Simulation summary

AgIn2AsS2 [I-4m2] (at 1 GPa) was studied in PBEsol+D3 (remark: without LO-TO splitting), where its top zone-centre optical mode equals 309 cm-1.
monoclinic silver aluminum selenide Ag3AlSe3 [P21/c] was studied in r2SCAN+rVV10 shifted to the HSE06 gap, where its refractive index n (λ → ∞) equals 2.74, its ε_∞ equals 7.50, its n(589 nm) equals 3.13, its Δn (long-wavelength limit) equals 0.184, its refractive-index anisotropy at 589 nm equals 0.227 and its E_onset (direct absorption, α = 1/μm) equals 2.08 eV.
orthorhombic Cu2PbSiS4 [Ama2] was studied in hybrid DFT (HSE06), where its calculated bandgap equals 2.21 eV. Experimentally, Cu2PbSiS4 (α, trigonal) has a band gap of 1.69 eV.
Within r2SCAN+rVV10, rhombohedral Li6KAsO6 [R-3m] is found to have a mean atomic volume of 9.2 Å³ per atom.
Within BEEF-vdW, orthorhombic rhenium boride Re3B [Cmcm] is found to have a mean atomic volume of 12.5 Å³ per atom. In experiments on it, the volume is 12.21 Å³/atom (diffraction).
Within DFT (r2SCAN), LiInGe2O6 [C2/c] is found to have a mean atomic volume of 12.1 Å³ per atom.
monoclinic cerium yttrium thorium sulfide Ce3Y2ThS6 [C2/m] was studied in hybrid DFT (HSE06), where its calculated bandgap equals 0.00 eV.
Within DFT (r2SCAN), tetragonal Rb2AsF5 [I4mm] is found to have a formation energy of -2.66 eV per atom.
SrSn(010) [Cmcm] on SrSb2O6(10-11) [P-31m] was studied in r2SCAN+rVV10 (remark: this method failed a lab check: work of separation), where its work of separation equals 1.76 J/m2.
Within DFT (r2SCAN), monoclinic rubidium thorium uranium nitride Rb2ThUN4 [P2/m] is found to have a hole mass along an axis tilted 18° from [10−1] of 0.44 m₀, a hole effective mass along the b axis of 2.9 m₀ and a hole mass along an axis tilted 11° from [101] of 4.4 m₀.
Within DFT (r2SCAN), monoclinic Sr-Zn-Ga compound Sr3Zn2Ga2 [C2/m] is found to have a calculated bandgap of 0.00 eV.
Within r2SCAN+rVV10, the (010) surface of GaAl4Sb5 [Imm2] (ending in AlSb over AlSb and GaSb, from the bulk band edges) is found to have a valence band maximum below the vacuum level of 4.97 eV.